r2SCAN+rVV10 with HSE06 band edges run on Al2Ge2O7(11-1) with an Ar(110) overlayer finished: band offset VBM(film) − VBM(substrate) = -1.77 eV, band offset CBM(film) − CBM(substrate) = 2.99 eV
r²SCAN run on Y4Pt3Zn (space group Imm2) finished: volume-normalised absorption cross-section of a small spherical particle in water over 400–700 nm = 22 μm²/μm³, volume-normalised absorption cross-section of a small spherical particle in water over 700–1350 nm = 4.9 μm²/μm³
r²SCAN run on TiAg5Hg (space group P4mm), no spin finished: theoretical density = 10.62 g cm⁻³, E_coh = 2.79 eV atom⁻¹, D(EF) = 0.504 per eV per atom
r²SCAN run on Ca4In2N (space group I41/amd), neutral vacancy on the In sublattice, In-rich finished: formation energy before geometry optimization = 2.40 eV
DD-RSH-CAM run on 3R-WSe2 (space group R3m), interstitial W (remark: further charges may be stable) finished: (3+/2+) triple donor level below the conduction band = 1.44 eV, (2+/1+) double donor level above the valence band = 0.53 eV, (2+/1+) double donor level below the conduction band = 1.01 eV, (1+/0) donor level above the valence band = 1.08 eV, (1+/0) donor level below the conduction band = 0.47 eV
r2SCAN + spin-orbit coupling run on Sr3WN4 (space group Pmn21), CB electrons finished: Seebeck coefficient (1e+18 cm⁻³ doping, 600 K) = -604 uV/K, Seebeck coefficient (1e+19 cm⁻³ doping, 600 K) = -406 uV/K, Seebeck coefficient (1e+20 cm⁻³ doping, 600 K) = -213 uV/K, Seebeck coefficient (1e+21 cm⁻³ doping, 600 K) = -70 uV/K
r2SCAN with HSE06 band edges run on YWN3 (space group P21/m), O atom occupying a N lattice site, site 2e at 0.07 0.25 0.65, in equilibrium with the phases into which the crystal would decompose (remark: further charges may be stable) finished: defect formation energy with EF halfway between the VBM and CBM = -0.04 eV
r²SCAN run on RbNb4Cl11 (space group Pmma) finished: mean Bader basin volume V_Bader of Rb = 30.0 Å³, mean Bader basin volume V_Bader of Nb = 13.4 Å³, mean Bader basin volume V_Bader of Cl = 27.0 Å³
r²SCAN run on Hf4SiN2 (space group Cmcm) finished: lightness (L*) = 76, colour parameter a* = -1, color parameter b* = 8, CIELAB chroma C* = 8
rev-vdW-DF2 run on VS2 (space group Cmce), sheet, 4 layers finished: cleaving energy = 0.5 J/m^2
r²SCAN run on Mn3Pd5Sn2 (space group R-3m) finished: magnetisation μ0M = 0.63 T, spin polarization of the density of states at the Fermi level = -7 %
HSE run on 2H-YCuO2, interstitial O finished: (0/1−) acceptor level above the valence band = 1.72 eV, (0/1−) acceptor level below the conduction band = 2.23 eV, (1−/2−) double acceptor level above the valence band = 2.32 eV, (1−/2−) double acceptor level below the conduction band = 1.63 eV
r2SCAN + spin-orbit coupling run on δ′-NbN (remark: The undoped crystal's own electrons and holes change the coefficient by 10 μV/K or more up to 10²¹ per cm³ at 300 K, up to 10²¹ at 600 K and up to 10²¹ at 900 K, and the second set's often at heavier doping and lower temperature too. Those values hang on the overlap, and on giving electrons and holes the same relaxation time. r2SCAN can close a real gap. HSE06 gives these bands no gap) finished: Seebeck tensor component Saa at room temperature without doping = 3 uV/K, Seebeck tensor component Saa at 600 K without doping = 5 uV/K, Seebeck tensor component Saa at 900 K without doping = 7 uV/K, intrinsic Seebeck coefficient along the c axis at room temperature = 11 uV/K, intrinsic Seebeck coefficient along the c axis at 600 K = 22 uV/K, intrinsic Seebeck coefficient along the c axis at 900 K = 33 uV/K
r²SCAN run on Mg2InAlF8 (space group C2/m) finished: volume per atom = 14 A^3/atom
r²SCAN run on TiCuP2 (space group P4/nmm) finished: ΔHf = -0.7 eV atom⁻¹
r2SCAN+rVV10 run on Cs2MgU2Se6 (space group C2/m) finished: ħω_p = 0.51 eV, root mean square (RMS) electron velocity on the Fermi surface = 1.24 ×10⁵ m/s, λ × ρ0 = 259 ×10⁻¹⁶ Ω m², minimum plasma frequency = 0.06 eV, largest principal value of ωp = 0.85 eV, best-axis ρλ = 93.6 ×10⁻¹⁶ Ω m²
HSE run on Hf2ZrTiN4 (space group P3m1) (remark: doubtful: it includes the strain energy of another functional's geometry) finished: ΔHf = -1.7 eV atom⁻¹
BSE on r2SCAN run on (BF3)(PF3) (space group P213), element: P finished: Bethe-Salpeter exciton binding energy Eb of the first P 1s absorption peak = 7.2 eV, P K-edge XLD = 0.00 Mb
r²SCAN run on CaAgIn3 (space group P21/m) finished: lightness (L*) = 86, colour parameter a* = -1, color parameter b* = 0.00, CIELAB chroma C* = 1
HSE run on GaGeS (space group R-3m) finished: calculated band-gap energy = 0.7 eV
PBEsol + spin-orbit coupling run on Sr2NiCuSb2 (space group P-6m2) finished: Eliashberg coupling constant λ = 0.20, share of the total EPC constant due to the three lowest-frequency phonon branches = 24 %, Tc = 0.00 K, superconducting critical temperature Tc (anisotropic calculation) = 0.00 K, renormalized Sommerfeld coefficient γ0(1 + λep) = 7.6 mJ/(K² mol of formula units), density of states at the Fermi level for both spins = 0.45 per eV per atom
r2SCAN+rVV10 run on UH8C14O6 (space group C2/m) finished: volume per atom = 11 A^3/atom [observed: volume = 11.61 Å³/atom (293 K, diffraction)]
r2SCAN+rVV10 shifted to the HSE06 gap run on CsY5S8 (space group C2/m) finished: n at 589 nm along the indicatrix axis 18° from the crystallographic c axis = 2.32, refractive index at 589 nm for light polarized at 32° to a = 2.38, refractive index for 589 nm light polarised parallel to the b-axis = 2.42
r2SCAN+rVV10 run on Bi4Te5S (space group Cm) finished: volume per atom = 34 A^3/atom